Simulation summary

We ran HSE06+BSE on orthorhombic Mg2PN3 in Cmc21 and found that its binding energy of the lowest direct exciton is 0.586 eV and its refractive index at 589 nm with excitons is 2.121.

We ran r2SCAN with the gap of HSE06, with independent particles on rhombohedral Pb7Ti4Sn3O21 in R3 and found that its film's extinction coefficient k at 633 nm is 0.00 and its film's refractive index n at 633 nm is 2.47.

When CsBaIrH6 in F-43m is calculated with LDA (remark: doubtful), the electron effective mass is 1.18 electron masses.

When Ba3Si2N4 in Imma is calculated with r2SCAN, the formation energy is -1.14 eV per atom.

When triclinic RbOsH2Cl8 in P-1 is calculated with r2SCAN+rVV10, the mean spins with what they induce (Os) is 3 μB.

When rhombohedral Cs3Au3Bi2 in R-3m is calculated with r2SCAN+rVV10 shifted to the HSE06 gap, the refractive index at long wavelengths is 3.01, the electronic permittivity is 9.04, the refractive index at 589 nm is 4.22, the birefringence at long wavelengths is 0.149, the birefringence at 589 nm is 0.222 and the onset of direct absorption at 1 per μm is 1.78 eV.

When BaSe3 in Cmcm is calculated with HSE06, the theoretical widest gap near the Fermi level is 1.157 eV and the theoretical gap between filled and empty levels is 1.157 eV. In the lab, BaSe3 (P-421m) shows a band gap of 1.6 eV (powder, optical absorption edge).

When tetragonal HfMo2Ga2 in P4/mbm is calculated with r2SCAN, the states at the Fermi level per eV per atom of its element (Hf 5d) is 0.36, the states at the Fermi level per eV per atom of its element (Mo 4d) is 0.67, the states at the Fermi level per eV per atom of its element (Ga 4s) is 0.003 and the states at the Fermi level per eV per atom of its element (Ga 4p) is 0.036.